Simulation summary

According to DFT (r2SCAN), TaV₂SiC₄ [P3m1] (remark: without LO-TO splitting) has a top zone-centre optical mode of 746 cm^-1.

At the MACE-MPA-0+D3(BJ) (machine-learned potential) level, Ba₂LuO₃Br [P4/nmm] (remark: without LO-TO splitting) shows a top zone-centre optical mode of 572 cm^-1.

According to DFT (r2SCAN), RuCo2Ni [Cm] has a density of states within about 0.2 eV of the Fermi energy of 1.021 states/eV per atom, a Fermi velocity averaged over the Fermi surface of 2.845 10⁵ m/s, a degree of spin polarisation around E_F of -36.19 % and a largest atomic spin magnetic moment of 1.934 μ_B.

According to DFT (r2SCAN), Rh2Cu3 [I4/mmm] has a lowest optical-branch frequency at the BZ center (negative for an imaginary mode) of 95.89 cm^-1.

According to DFT (r2SCAN), CaThB8 [Cmmm] has a Ca-3d N(E_F) per eV per Ca atom of 0.20, a Th-6d N(E_F) per eV per Th atom of 0.32, a Th-5f N(E_F) per eV per Th atom of 0.23 and a B-2p N(E_F) per eV per B atom of 0.095.

According to hybrid DFT (HSE06), fergusonite lanthanum niobate has a calculated energy gap of 5.37 eV. In the lab, LaNbO4 (C2/c) shows a band gap of 4.35 eV (monoclinic fergusonite, powder, UV-vis diffuse reflectance).

According to hybrid DFT (HSE06), Lu_Hf (site 2 of 3) in Hf₃TiS₈ [P2] (1 of 6 replaced) (remark: doubtful: it includes the strain energy of another functional's geometry) has a substitutional energy of 0.66 eV.

At the DFT (r2SCAN) level, SrPd4Ga2Al [R-3m] shows a Pd 4d orbital occupancy per atom of 9.4, an occupied Pd 4d band center relative to the Fermi level of -3.55 eV, a Ga 4s orbital occupancy per atom of 1.2, an occupied Ga 4s band center relative to the Fermi level of -6.82 eV, a Ga 4p orbital occupancy per atom of 2.3 and an occupied Ga 4p band center relative to the Fermi level of -3.13 eV.